Computed values

crystal; space group; system; theory; remark; result; observed
NaOsO3; Pnma; -; BLYP; -; "unit-cell edge length a 5.474 Å; unit cell dimension b 7.698 Å; cell length c 5.417 Å"; a = 5.384, b = 7.58, c = 5.328 Å (synchrotron powder XRD, on the paper's own axes)
Sc4Co3Ga; P4/mmm; -; r²SCAN; -; "minimum scandium–cobalt bond distance d_min 2.68 Å; minimum scandium–gallium bond distance d_min 2.89 Å"; -
BaYFe4O7; P21; -; r2SCAN+U; -; "energy above hull (E_hull) 39 meV atom⁻¹; density 5.16 g/cm^3"; -
NaZnCdGaO4; I-4; -; PBEsol+U; -; electron band mass 0.22 mₑ; -
AcPd2F8; Immm; -; r²SCAN; -; "ε″ (interband, 3 eV) 0.94; ε″ (interband, 5 eV) 2.4"; -
SrCuMnS3; P21/m; -; r2SCAN + spin-orbit coupling; -; Cu orbital moment for magnetization along the b axis 0.013 μ_B; -
germanium; P42/mnm; -; r²SCAN; -; energy offset between the first and second valence bands 0.00 eV; -
Ta2NbB4; Immm; -; r²SCAN; -; "NN B–B separation 1.81 Å; minimum tantalum–boron bond distance d_min 2.36 Å; minimum niobium–boron bond distance d_min 2.45 Å"; -
MnNb4S8; P63/mmc; -; r²SCAN; -; "C11 195 GPa; C12 58.6 GPa; C13 19.2 GPa; C33 82.6 GPa; C44 33.1 GPa"; -
MgZr3Al; Cmcm; -; r²SCAN; -; volume 21.5 Å3/atom; -
CaMg14ZnO16; P4/mmm; -; r²SCAN; -; ΔHf -2.86 eV atom⁻¹; -
alpha-Ge₃N₄; -; germanium-site neodymium, 6c site (0.08, 0.51, 0); r2SCAN with HSE06 band edges; -; "number of unpaired spins in the +3 charge state (4f electrons not counted) 0.00; number of unpaired spins in the 0 charge state (4f electrons not counted) 1; number of unpaired spins in the -1 charge state (4f electrons not counted) 0.00"; -
Si0.92B0.08O0.12N1.23 glass; -; -; r2SCAN+rVV10; a learned potential made the glass; "average Born effective charge of B 2.08 e; average Born effective charge of N -2.40 e; average Born effective charge of O -2.03 e; average Born effective charge of Si 3.29 e"; -
Y2W2O9; P-1; -; GGA-PBEsol; -; "min. optical phonon freq. at Γ (imag. as negative) 80.74 cm-1; one-third of the trace of the high-frequency dielectric tensor 4.957; orientationally averaged refractive index in the long-wavelength limit 2.226"; -
RuSi(100)/Ga3PO7(11-20) interface; -; -; r2SCAN+rVV10; -; shortest interatomic distance across the interface 1.68 Å; -
copper zinc silicon sulfide; Pmn21; +1.5% equibiaxial strain in (001); GGA-PBEsol; without LO-TO splitting; highest-frequency Γ mode without LO–TO splitting 495 cm-1; -
La2Ga3Ge; Fmmm; -; r²SCAN; -; "CIE L* 73; a* coordinate in CIELAB color space 9; colour coordinate b* 2; C* value in CIELAB color space 9"; -
AlZrCN; R3m; -; GGA-PBEsol; -; min. optical phonon freq. at Γ (imag. as negative) 166.6 cm-1; -
TiNi6Si4; P-6m2; -; vdW-DF3-opt2; -; average DOS within approximately ±0.4 eV of the Fermi level 0.540 states/eV per atom; -
Cu2NiGeO4; P2/m; -; r2SCAN+U; -; isochoric specific heat capacity (298 K) 0.469 kJ/(kg K); -
ZrPdSi; Pnma; Bi_Zr defect, with 25% bismuth; r²SCAN; -; "unit-cell edge length a 6.762 Å; unit cell dimension b 3.959 Å; cell length c 7.715 Å; ⟨d⟩ from the doped site to its 15 NNs 3.173 Å; change in cell volume per atom 4.863 %"; -
La2PdPt4Sb3; P-4m2; -; r²SCAN; -; "dip position in the reflection spectrum 420 nm; dip reflectivity R_dip 39 %"; -
Zr2MoFe3; R-3m; -; r²SCAN; -; ΔHf -0.12 eV atom⁻¹; -
Mg4NiSi; Cmce; -; r²SCAN; -; ΔHf -0.04 eV atom⁻¹; -
AgBi2RhO6; R3; T = 300 K; r²SCAN; -; "50% quantile of the κL-weighted phonon frequency distribution 39 cm-1; 90% quantile of the κL-weighted phonon frequency distribution 176 cm-1"; -
chromium gallium carbide; P63/mmc; -; r²SCAN; -; "maximum atomic magnetic moment μ_max 1.84 μ_B; μ_0M_s 0.00 T; modulus of the electron spin polarization P(EF) 0.00 %; energy change from FM to the most stable non-FM ordering -102 meV per magnetic atom"; -
CsCuUSe3; Cmcm; (010) surface plane, Cs termination above 2 Se; r2SCAN+rVV10; -; surface energy σ 0.49 J m⁻²; -
Cs6Ni5F16; Cmce; -; r2SCAN+U; -; "electron effective mass for density of states calculations 19 mₑ; effective conduction band density of states (300 K) 2.1e+21 cm^-3; E(next same-spin CB) − E(lowest CB) 0.01 eV; hole density-of-states effective mass 15 mₑ; effective density of states in the valence band at 300 K 1.4e+21 cm^-3; ΔE to next VB (same spin) 0.00 eV"; -
AgCl2F2; P4/mbm; -; r2SCAN+rVV10; -; net spin moment 0.00 μB per atom; -
Ru9Pt; P-6m2; -; GGA-PBEsol; -; volume 13.5 Å3/atom; -
C19H17N; P21; -; r2SCAN+rVV10; -; "mean Bader basin volume V_Bader of C 10.8 Å^3; mean Bader basin volume V_Bader of H 6.6 Å^3; mean Bader basin volume V_Bader of N 16.1 Å^3"; -
MgV2O2F8; C2/m; -; HSE; -; computed monolayer band gap 5.49 eV; -